DFT results

According to r2SCAN+U, Co2Fe3Ti(PO4)6 (R3) has a hole mass (in the ab plane) of 7.3 m_e and a hole mass (along c) of 17 m_e.
According to HSE06, Al2TaC3 (P-3m1) (+2% biaxial strain in the (10-10) plane) (remark: without LO-TO splitting) has a highest zone-center phonon frequency of 696 cm⁻¹.
At the r2SCAN level, TiFeRhSn (F-43m) shows a states at Fermi level with spin-orbit coupling of 0.34 per eV per atom.
At the r2SCAN level, Pd3InSb2 (Cmcm) shows a states at the Fermi level per eV per atom of its element (Pd 4d) of 0.27, a states at the Fermi level per eV per atom of its element (In 5s) of 0.090, a states at the Fermi level per eV per atom of its element (In 5p) of 0.30, a states at the Fermi level per eV per atom of its element (Sb 5s) of 0.059 and a states at the Fermi level per eV per atom of its element (Sb 5p) of 0.44.
At the r2SCAN level, CuHg(SeO3)2 (P2_1/c) shows a density of 5.80 g/cm³, an energy above competing phases of -7 meV/atom and a cohesive energy of 3.39 eV/atom.
According to r2SCAN+rVV10, γ-InSe has a mean linear thermal expansion at 300 K of 10.1 ppm/K, a mean linear thermal expansion from 300 to 1000 K of 10.4 ppm/K, a fully quasi harmonic thermal expansion at 300 K of 11.0 ppm/K, a mean Gruneisen parameter at 300 K of 0.55, a thermal pressure at 300 K of 0.75 MPa/K and a zero point swelling of 0.30 % of volume. In experiments on InSe (phase not stated), the linear thermal expansion coefficient is 16 10⁻⁶/K (in the basal plane, 300 K).
At the r2SCAN+rVV10 level, Lu2CTe (P6_3/mmc) shows a formation energy of -1.1 eV per atom.
At the r2SCAN+rVV10 level, a-B51N41H8 (2.849 g/cm3) (remark: a learned potential made the glass) shows a pressure of 7.4 GPa.
According to HSE06, ZnMoF6(11-20) (R-3) (d_slab = 5.2 Å) has a largest spin moment on one atom of 1.182 μB.
According to r2SCAN, the ScIr2–GaP(001) interface has an interface energy of 0.20 J/m².
According to HSE06, MgCd7SSe7 (P3m1) ((0001) biaxial strain, ε = -0.5%) has a strain normal to the (0001) plane of 0.427 %.
At the HSE06 + SOC level, GeNb3S6 (P6_3/mcm) shows a undoped Seebeck coefficient with scattering by density of states (300 K) of 0 μV/K, a undoped Seebeck coefficient with scattering by density of states (600 K) of -1 μV/K and a undoped Seebeck coefficient with scattering by density of states (900 K) of -4 μV/K.
According to r2SCAN, ZnNiSe2 (Pmm2) has a formation energy of -0.5 eV per atom.
According to HISS+SOC, TiZr2Al (I4/mmm) has a calculated band gap of 0.0 eV.
At the r2SCAN+rVV10 level, amorphous Sn65In20W15 oxide (remark: a learned potential made the glass) shows a harmonic heat capacity (100 K) of 0.154 J/(g K), a harmonic heat capacity (150 K) of 0.226 J/(g K), a harmonic heat capacity (200 K) of 0.282 J/(g K), a harmonic heat capacity (250 K) of 0.325 J/(g K), a harmonic heat capacity (300 K) of 0.356 J/(g K) and a harmonic heat capacity (400 K) of 0.397 J/(g K).
At the r2SCAN and HSE06 level, Mg2MnN2 (C2/m) shows a strongest infrared line of 518 cm-1, a strongest infrared line's intensity of 2022 km/mol, a total infrared intensity of 5640 km/mol and a highest polar longitudinal frequency of 720 cm-1.
According to r2SCAN+U shifted to the HSE06 gap, RbKMnO4 (Pnma) has a calculated onset above band gap of 0.12 eV, an onset of direct absorption at 10 per μm of 3.72 eV, a direct absorption at 589 nm of 2.7 per μm and an efficiency of an ideal solar cell 0.5 μm thick by direct absorption of 11.9 %.
At the HSE06 + SOC level, Al0.6875Ga0.3125P/Al0.4375Ga0.5625P, (110) orientation, at the in-plane lattice constant of GaP shows an electron barrier from the first layer into the second of 0.148 eV, a hole barrier from the first layer into the second of -0.141 eV, a calculated first layer's gap of 2.19 eV and a calculated second layer's gap of 2.20 eV.
At the r2SCAN level, Pa2AsN2 (P-3m1) shows a formation energy of -1.8 eV per atom.
At the HSE06 + SOC level, hole carriers in KHgSb (P6_3/mmc) shows a Seebeck coefficient at 600 K (doping 1e+18 per cm³) of -98 μV/K, a Seebeck coefficient at 600 K (doping 1e+19 per cm³) of 278 μV/K, a Seebeck coefficient at 600 K (doping 1e+20 per cm³) of 196 μV/K and a Seebeck coefficient at 600 K (doping 1e+21 per cm³) of 51 μV/K.
At the r2SCAN+D3(BJ) level, an atomically thin sheet of NpSe3 (P2_1/m) (2-layer stack) shows a cleavage energy of 0.4 J/m².
According to r2SCAN, MgCo2Zn3SnSi (P3m1) (superlattice, 1/1 stacking) has a density of 6.793 g/cm³, a mean distance to the nearest neighbour of 2.482 Å, a lattice constant a of 4.104 Å, a lattice constant c of 8.128 Å, a mean distance from Si to its 3 nearest neighbours of 2.371 Å and a mean distance from Sn to its 3 nearest neighbours of 2.374 Å.
According to HISS, Cs2V2Br5Cl (Amm2) (remark: not the ground state) has a calculated band gap of 4.7 eV.
At the HSE06 level, GaIn3AlN5 (R3m) (-1.5% strain applied along the [11-20] axis) shows a lattice constant a of 3.368 Å, a lattice constant c of 41.69 Å, a density of 6.286 g/cm³, a mean distance to the nearest neighbour of 2.012 Å, a shortest distance from Ga to its first shell of neighbours of 1.919 Å and a longest distance from Ga to its first shell of neighbours of 2.041 Å.
According to LDA, KC2O2 (C2/m) (remark: doubtful: it includes the strain energy of another functional's geometry) has a formation energy of -1.2 eV per atom.
According to PET-OMat-S+D3(BJ) (machine-learned potential), KNa2P (Fm-3m) has a longitudinal speed of sound in a polycrystal of 4.795 km/s, a transverse speed of sound in a polycrystal of 2.854 km/s and an elastic Debye temperature of 335.0 K.
According to r2SCAN, K3B6O10Br (R3m) (remark: signs depend on the cell's orientation) has an ions' part of the Pockels coefficient (r22) of -0.27 pm/V, an ions' part of the Pockels coefficient (r51) of 0.29 pm/V, an ions' part of the Pockels coefficient (r13) of 0.23 pm/V and an ions' part of the Pockels coefficient (r33) of 0.39 pm/V.
At the PBEsol level, Nb4CrCuB4 (P4/m) shows a density of 7.844 g/cm³, a mean distance to the nearest neighbour of 2.139 Å, a lattice constant a of 5.861 Å, a lattice constant c of 3.268 Å and a mean distance from the Cu site to its 12 nearest neighbours of 2.610 Å.
At the LDA level, an atomically thin sheet of VSe2 (P-6m2) (2-layer stack) shows a work function of 5.8 eV. In experiments on VSe2 (P-3m1), the work function is 5 eV (film, 1 layer, 300 K, synchrotron photoemission).
At the HSE06 + SOC level, holes in Na6WP4 (P63mc) shows a Seebeck coefficient at 300 K (doping 1e+18 per cm³) of 702 μV/K, a Seebeck coefficient at 300 K (doping 1e+19 per cm³) of 503 μV/K, a Seebeck coefficient at 300 K (doping 1e+20 per cm³) of 306 μV/K and a Seebeck coefficient at 300 K (doping 1e+21 per cm³) of 111 μV/K.
At the r2SCAN+rVV10 level, TmCdInCl6 (P-31c) shows a nearest neighbours (Tm–Cl) of 2.60 Å, a nearest neighbours (Cd–Cl) of 2.63 Å and a nearest neighbours (In–Cl) of 3.13 Å.
At the HSE06 level, the Bi 4f7/2 XPS peak of Bi2O2Te (I4/mmm) shows a binding energy from the valence band top of 157.12 eV.